HLE17 run on tetragonal ordered Sc0.25In0.25Al0.5N [P-4m2], 10 GPa finished: calculated direct gap E_g,dir = 2.747 eV
DFT (PBEsol) run on AlScN2 [C2/m], -1.5% biaxial strain in the (100) plane finished: calculated direct gap E_g,dir = 1.059 eV
hybrid DFT (HSE06) run on tetragonal Ag2 B1 In1 O4 [I-4] finished: calculated direct gap E_g,dir = 1.783 eV
hybrid DFT (HSE06) run on orthorhombic Au2 Bi1 Cs4 P1 [Amm2] finished: calculated direct gap E_g,dir = 1.512 eV, median photon energy hν for optical transitions = 3.825 eV
DFT (PBEsol) run on monoclinic Ag2 Mg1 S3 Se1 Si1 [Cm] finished: calculated direct gap E_g,dir = 1.251 eV
r2SCAN+D3(BJ) run on trigonal Al1 O3 Sn1 [P-31m] finished: calculated direct gap E_g,dir = 2.716 eV
hybrid DFT (HSE06) run on tetragonal In3 N7 Sc4 [I4/mmm], 3 GPa finished: calculated direct gap E_g,dir = 1.658 eV, median photon energy hν for optical transitions = 6.442 eV
hybrid DFT (HSE06) run on low cristobalite (SiO2), +0.5% (001) biaxial strain finished: calculated direct gap E_g,dir = 7.382 eV [measured: unstrained SiO2 (P42/mnm): optical gap 8.75 eV (single crystal, 290 K, optical absorption threshold)]
DD-RSH-CAM run on orthorhombic MgSiN2 [Pna21] finished: calculated direct gap E_g,dir = 6.869 eV [measured: MgSiN2 (Pna21): smallest direct gap 6.35 eV (film, optical transmittance)]
vdW-DF-cx run on monoclinic S3 Sn1 Sr1 [C2/m] finished: calculated direct gap E_g,dir = 0.382 eV
rVV10 run on monoclinic ordered InTe0.25Se0.375S0.375 [Cm], 2D slab, thickness 1 layer finished: calculated direct gap E_g,dir = 0.979 eV
GLLB-SC run on orthorhombic Ag1 Cd2 Ga1 S4 [Pmn2_1], -3.6% [001] uniaxial strain finished: calculated direct gap E_g,dir = 2.514 eV [measured: unstrained Ag1 Cd2 Ga1 S4 (Pmn21): band gap 2.28 eV (single crystal, 297 K, optical absorption edge)]
HSE06@PBE run on monoclinic ordered ZnTe0.25S0.25Se0.5 [Cm], -1.2% [010] uniaxial strain finished: calculated direct gap E_g,dir = 1.700 eV
HLE17 run on alpha-KHF2 finished: calculated direct gap E_g,dir = 9.458 eV
DFT (LDA) run on MgZn4Se3Te2 [R3m] finished: calculated direct gap E_g,dir = 0.460 eV
DD-r2SCANH run on CaZrCl6 [Fm-3m] finished: calculated direct gap E_g,dir = 6.592 eV
GLLB-SC run on monoclinic Ag1 Cu1 O4 Sc2 [C2/m] finished: calculated direct gap E_g,dir = 4.047 eV
HSE06+D3(BJ) run on orthorhombic C4H16Cl6N2Pt [Immm], uniaxial strain ∥ [100]: -2.4%, transverse dimensions constant finished: calculated direct gap E_g,dir = 3.518 eV
DFT (LDA) run on triclinic C4H4TlI3N2 [P-1], +1.5% [010] uniaxial strain finished: calculated direct gap E_g,dir = 1.814 eV
hybrid DFT (HSE06) run on trigonal In1 O4 W1 [P-3m1], -3% biaxial strain in (10-10), no Poisson relaxation finished: calculated direct gap E_g,dir = 4.663 eV, E_strain = 9.346 meV/atom, average in-plane stress (σ_xx + σ_yy)/2 (tensile > 0) = -2.468 GPa
GW (G₀W₀@HSE06) run on rhombohedral Ag2 Cl6 Na1 Y1 [R-3] finished: calculated direct gap E_g,dir = 5.905 eV
r2SCAN+D3(BJ) run on SbScSeTe2 [R3m] finished: calculated direct gap E_g,dir = 0.546 eV
B1WC run on cubic F3 H1 Na4 [Pm-3m] finished: calculated direct gap E_g,dir = 6.738 eV
hybrid DFT (HSE06) run on C12H28NiP2Se4 [P21/c], at 4.5 GPa finished: calculated direct gap E_g,dir = 3.025 eV
r2SCAN+D3(BJ) run on monoclinic Be1 Cd1 Se1 Te3 Zn2 [Pm], 8 GPa finished: calculated direct gap E_g,dir = 1.570 eV
RS-DDH run on cubic O2 Th1 [Fm-3m], -2.25% [111] uniaxial strain finished: calculated direct gap E_g,dir = 6.670 eV [measured: unstrained O2 Th1 (fluorite (cubic), Fm-3m): band gap 5.4 eV (single crystal, spectroscopic ellipsometry)]
evGW0@r2SCAN run on In5AlP4As2 [P3m1] finished: calculated direct gap E_g,dir = 1.260 eV
hybrid DFT (HSE06) run on orthorhombic Ba3 Ge1 O1 [Imma] finished: calculated direct gap E_g,dir = 0.314 eV [measured: Ba3 Ge1 O1 (Pnma): optical gap 0.58 eV (at an unstated temperature, by diffuse reflectance, on a polycrystal)]
PBE0 run on rhombohedral ordered In0.25Ga0.25Al0.5N [R3m], -2.4% (0001) biaxial strain finished: calculated direct gap E_g,dir = 2.777 eV
r2SCAN+rVV10 run on orthorhombic Br1 Cl2 Li2 Rb1 [Immm], +0.8% [010] uniaxial strain finished: calculated direct gap E_g,dir = 5.630 eV
hybrid DFT (HSE06) run on rhombohedral Pb1 Se2 Sr1 [R-3m] finished: calculated direct gap E_g,dir = 2.137 eV
vdW-DF2 run on rhombohedral Cs1 In1 S2 [R-3m] finished: calculated direct gap E_g,dir = 1.169 eV